chalcopyrite BeGeP₂
functional: r²SCAN
remark: without LO-TO splitting
top zone-centre optical mode: 601 cm⁻¹

rhombohedral Sb₂Te₃ (space group R3̄m, No. 166)
functional: r2SCAN+D4
remark: without LO-TO splitting
top zone-centre optical mode: 173 cm⁻¹
observed: highest zone-centre phonon 166.4 cm⁻¹ (Raman)

ordered In₀.₅Al₀.₅P₀.₅As₀.₅ (space group R3m, No. 160), ε_biax = -1% in the (0001) plane
functional: GGA-PBEsol
remark: without LO-TO splitting
top zone-centre optical mode: 416 cm⁻¹

Ca₂CoPtN (space group P4/mmm, No. 123)
functional: HSEsol
remark: without LO-TO splitting
top zone-centre optical mode: 926 cm⁻¹

Ti₄Al₃ (space group P6/mmm, No. 191)
functional: PET-MAD-S 1.6 (machine-learned potential)
remark: without LO-TO splitting
top zone-centre optical mode: 489 cm⁻¹

Sr2YPtO6 (space group P21/c)
functional: r²SCAN
remark: without LO-TO splitting
top zone-centre optical mode: 741 cm⁻¹

ordered In₀.₈Al₀.₂P₀.₂As₀.₈ (space group R3m, No. 160)
functional: HSE
remark: without LO-TO splitting
top zone-centre optical mode: 365 cm⁻¹

Sr₂Ni(SeO₃)₃ (space group P1̄, No. 2)
functional: r2SCAN+U
remark: without LO-TO splitting
top zone-centre optical mode: 845 cm⁻¹

CdAg2SnS4 (space group I-4)
functional: r²SCAN
remark: without LO-TO splitting
top zone-centre optical mode: 332 cm⁻¹

HZnOF (space group Pnma)
functional: HSE
remark: without LO-TO splitting
top zone-centre optical mode: 3741 cm⁻¹

Pb₂Ge₃C (space group Cm, No. 8)
functional: GGA-PBEsol
remark: without LO-TO splitting
top zone-centre optical mode: 598 cm⁻¹

Al₈NP₇ (space group P4̄m2, No. 115), at p = 3 GPa
functional: r²SCAN
remark: without LO-TO splitting
top zone-centre optical mode: 569 cm⁻¹

TiS (space group P6̄m2, No. 187), +0.75% [11̄00]/[0001] shear strain
functional: GGA-PBEsol
remark: without LO-TO splitting
top zone-centre optical mode: 389 cm⁻¹

Ba₅As₂O₂ (space group P4/mmm, No. 123)
functional: r²SCAN
remark: without LO-TO splitting
top zone-centre optical mode: 359 cm⁻¹

NiSi (space group Pmmn)
functional: DFT-LDA
remark: without LO-TO splitting
top zone-centre optical mode: 433 cm⁻¹
observed: NiSi (Pnma): highest zone-centre phonon 398 cm⁻¹ (film, Raman scattering at room temperature)

VMnIrAu (space group Pmmm, No. 47)
functional: r2SCAN+rVV10
remark: doubtful; without LO-TO splitting
top zone-centre optical mode: 254 cm⁻¹